C12: calculated and measured

### Tl2Cd2(SO4)3 (P213)
| source | value | notes |
|---|---|---|
| rVV10 | 22.2 GPa | calculated |
| optB86b-vdW | 21.6 GPa | calculated |
| r²SCAN+D4 | 17.4 GPa | calculated |
| expt. | 30.6 GPa | I (cubic), single crystal, Brillouin scattering |

### c-BAs
| source | value | notes |
|---|---|---|
| PBE0 | 71.1 GPa | calculated |
| DFT-r2SCAN | 67.1 GPa | calculated |
| DFT-PBEsol | 72.88 GPa | calculated |
| expt. | 76 GPa | single crystal, 295 K, picosecond interferometry |
| expt. | 79.5 GPa | cubic, single crystal, 298 K |

### cubic ReO3 (Pm-3m)
| source | value | notes |
|---|---|---|
| DFT-PBE | 53.55 GPa | calculated |
| DFT-r2SCAN | 58.7 GPa | calculated |
| DFT-PBEsol | 58.67 GPa | calculated |
| expt. | 7 GPa | ReO3 type, single crystal, 303 K, free vibration resonance |

### L12 LaSn3 (Pm-3m)
| source | value | notes |
|---|---|---|
| DFT-r2SCAN | 45.91 GPa | calculated |
| DFT (LDA) | 52.44 GPa | calculated |
| DFT-PBEsol | 48.57 GPa | calculated |
| expt. | 42 GPa | 295 K, inelastic neutron scattering |

### CaF2-type CoSi2
| source | value | notes |
|---|---|---|
| DFT-PBEsol | 160.8 GPa | calculated |
| DFT (LDA) | 166.5 GPa | calculated |
| DFT-r2SCAN | 161.6 GPa | calculated |
| expt. | 138 GPa | single crystal, 298 K, ultrasonic |

### α-NbO2
| source | value | notes |
|---|---|---|
| DFT-PBEsol | 112.1 GPa | calculated |
| PBE0 | 104 GPa | calculated |
| DFT-PBE | 121 GPa | calculated |
| expt. | 93 GPa | low-temperature phase (distorted rutile), single crystal, low temperature |

### hcp Re
| source | value | notes |
|---|---|---|
| DFT (LDA) | 302 GPa | calculated |
| PBE0 | 278 GPa | calculated |
| DFT-HSE06 | 281 GPa | calculated |
| expt. | 270 GPa | single crystal, 298 K |
| expt. | 277 GPa | hexagonal, single crystal, 293 K, ultrasonic |
| expt. | 273 GPa | hcp |

### Mg2GeO4 (Fd-3m)
| source | value | notes |
|---|---|---|
| DFT-PBEsol | 116.5 GPa | calculated |
| DFT-r2SCAN | 122 GPa | calculated |
| DFT-HSE06 | 120.6 GPa | calculated |
| expt. | 118 GPa | spinel, single crystal, 298 K |

### tetragonal RbH2PO4
| source | value | notes |
|---|---|---|
| DFT (LDA) | -15.5 GPa | calculated |
| expt. | -6.4 GPa | tetragonal, single crystal, 298 K |

### Ba(NO2)2·H2O (P65)
| source | value | notes |
|---|---|---|
| DFT-r2SCAN | 30 GPa | calculated |
| expt. | 27.5 GPa | single crystal |

### rock-salt RbF (Fm-3m)
| source | value | notes |
|---|---|---|
| DFT-HSE06 | 13.4 GPa | calculated |
| DFT-r2SCAN | 13.01 GPa | calculated |
| DFT (LDA) | 16.2 GPa | calculated |
| expt. | 14 GPa | 295 K |
| expt. | 13.95 GPa | NaCl structure, single crystal, 298 K, adiabatic, ultrasonic |
| expt. | 12.5 GPa | rock salt, single crystal |

### yttrium gallium garnet (Y3Ga5O12)
| source | value | notes |
|---|---|---|
| PBE0 | 118 GPa | calculated |
| DFT-PBE | 105 GPa | calculated |
| DFT (LDA) | 128 GPa | calculated |
| expt. | 117.3 GPa | ultrasonic velocities |
| expt. | 117 GPa | garnet |
| expt. | 116 GPa | single crystal |

### Ir3Ge7-type Mo3Sb7
| source | value | notes |
|---|---|---|
| DFT-r2SCAN | 86.1 GPa | calculated |
| expt. | 87 GPa | 300 K, resonant ultrasound spectroscopy |
| expt. | 83 GPa | cubic, single crystal, 300 K, inelastic x-ray scattering group velocities |

### Cs-I
| source | value | notes |
|---|---|---|
| DFT-PBE | 1.87 GPa | calculated |
| DFT-PBEsol | 1.93 GPa | calculated |
| DFT (LDA) | 2.34 GPa | calculated |
| expt. | 2.06 GPa | cubic, single crystal, 78 K |
| expt. | 2.1 GPa | bcc, 298 K |
| expt. | 2.16 GPa | bcc, C' extrapolated to 4.2 K from 63-78 K data |
| expt. | 2.09 GPa | bcc, single crystal, 78 K |

### huntite-type YAl3(BO3)4
| source | value | notes |
|---|---|---|
| DFT (LDA) | 222 GPa | calculated |
| DFT-PBE | 190 GPa | calculated |
| DFT-HSE06 | 212 GPa | calculated |
| expt. | 211.4 GPa | 295 K, ultrasonic pulse-echo |

### hcp Y (P63/mmc)
| source | value | notes |
|---|---|---|
| DFT-PBE | 25 GPa | calculated |
| DFT (LDA) | 23.4 GPa | calculated |
| DFT-HSE06 | 29.5 GPa | calculated |
| expt. | 28.5 GPa | hcp, single crystal, 350 K |
| expt. | 29.2 GPa | 295 K, measured values compiled by Hearmon |
| expt. | 29.3 GPa | hexagonal, single crystal, 75 K |
| expt. | 29.1 GPa | hexagonal, single crystal, 200 K |